First-principles data

Formula; Space group; Case; Theory; Remark; Result; expt.
Sr2VMoO6; Cmmm, no. 65; -; r2SCAN+U; -; "m*h,b 0.84 m0; a-axis hole mass mh,a 1.2 m0"; -
Mg16HfAl12; R3m; -; r2SCAN; -; heat of formation 0.0 eV atom⁻¹; -
Y3Ag4Zn2; Amm2, no. 38; -; r2SCAN; -; DOS at EF 0.68 per eV per atom; -
Na2BaPbCl6; R3, no. 146; -; r2SCAN+rVV10; -; "in-plane (ab) hole effective mass 5.3 m0; c-axis hole effective mass 12 m0"; -
Cs2ZrBr5Cl; I4mm, no. 107; -; r2SCAN+rVV10; -; "conduction-band effective mass parallel to the ab plane 1.3 m0; c-axis electron effective mass 11 m0"; -
LiBeAs; P4/nmm, no. 129; -; derived from diffusion Monte Carlo on cohesion (with LDA's fixed nodes) and from the RPA on formation and cohesion (on r2SCAN's orbitals); -; amount by which the random phase approximation underestimates the cohesive energy 0.11 eV atom⁻¹; -
Y4ZnSe2; C2/m, no. 12; -; r2SCAN+rVV10; -; DOS at EF 0.60 per eV per atom; -
Y4PtZn; F-43m, no. 216; -; r2SCAN; -; "modulus of rigidity 27.6 GPa; E 72.2 GPa; transverse contraction ratio 0.31; volumetric mass density 6.62 g/cc; B 62.3 GPa; universal elastic anisotropy (AU) 0.05"; -
interface between NiSi and Ge (111); -; -; r2SCAN; -; interface energy 0.98 J m⁻²; -
Ag2Au; Immm, no. 71; -; r2SCAN; metallic, and in good metals electrons carry most of the heat; "electronic thermal conductivity from the Wiedemann–Franz law at 300 K 270 W m-1 K-1; K/μ 4.00; P-wave velocity VP 3.48 km s⁻¹; shear sound velocity 1.50 km s⁻¹; vm 1.70 km s⁻¹; Debye temperature 196 K; minimum lattice thermal conductivity κ_min 0.54 W m-1 K-1"; -
La6MnGe2S14; P3, no. 143; -; r2SCAN; -; "m*_DOS (electrons) 2.0 m0; 300 K effective density of conduction-band states NC 7.1e+19 per cm³; energy of the next same-spin conduction band above the lowest conduction band 0.02 eV; effective mass of a hole (m*h) 7.6 m0; m*_DOS,h 7.6 m0; Nv at 300 K 5.2e+20 per cm³"; -
LiLa2AuO2Te2; P-4m2, no. 115; -; MS-B86bl; -; heat of formation -2.1 eV atom⁻¹; -
RbKMgH4; I4mm; at 20 GPa; r2SCAN+D3(BJ); -; atomic volume 11 A^3/atom; -
Sr2Ir2Ge; Immm, no. 71; -; r2SCAN; -; atomic volume 23 A^3/atom; -
LaBiOSe2; P4/nmm, no. 129; -; r2SCAN shifted to the HSE06 gap + spin-orbit coupling; -; "calculated absorption onset relative to the band gap 0.00 eV; linear absorption coefficient (direct transitions, 589 nm) 51 per μm; ideal PCE at 0.5 μm absorber thickness (direct transitions only) 13.4 %"; -
In7Te10; R32, no. 155; -; r2SCAN+rVV10; -; "m*_DOS (electrons) 1.3 m0; 300 K effective density of conduction-band states NC 3.5e+19 per cm³; ΔE to next CB 0.02 eV; effective mass of a hole (m*h) 2.7 m0; m*_DOS,h 5.5 m0; Nv at 300 K 3.2e+20 per cm³"; -
TcI4; P2/c, no. 13; -; r2SCAN+rVV10; -; Tc spin moment magnitude (with SOC) 2.05 μ_B; -
CaTi(PO4)2; C2/m, no. 12; -; HSE06; -; calculated energy gap 4.1 eV; -
C12H13N3O2S; P-1, no. 2; -; HSE06; -; calculated energy gap 3.8 eV; -
ScRhPt2; P4/mmm; -; r2SCAN; -; "elastic constant C11 322 GPa; elastic constant C12 162 GPa; elastic constant C13 163 GPa; elastic constant C33 322 GPa; elastic constant C44 136 GPa; elastic constant C66 133 GPa"; -
C14H16CdN2O6S(100) surface; C2/c, no. 15; 2 H termination above C2H, H and H; r2SCAN+rVV10; -; surface energy σ 0.2 J m⁻²; -
alpha-Fe; -; -; PET-OMat-S (machine-learned potential); -; atomic volume 11 A^3/atom; volume 11.77 Å³/atom (300 K, diffraction)
Mg2PdBi2; Ibam; -; r2SCAN; -; "bare conduction-electron plasma energy Ep 4.19 eV; minimum unscreened plasma energy over polarizations 3.95 eV; lowest bulk plasmon energy 1.95 eV; photon-energy span of the clear window above the plasmon 0.00 eV; quasi-static Q_LSPR (−ε1/ε2) at 633 nm 0.29; solar absorptance at zero transmittance 44 %"; -
Sc3RhO6; R-3, no. 148; at 600 K; r2SCAN; -; "phonon thermal conductivity along the a axis 7.8 W m-1 K-1; b-direction phonon thermal conductivity kph 7.8 W m-1 K-1; lattice thermal conductivity along the c axis 7.2 W m-1 K-1"; -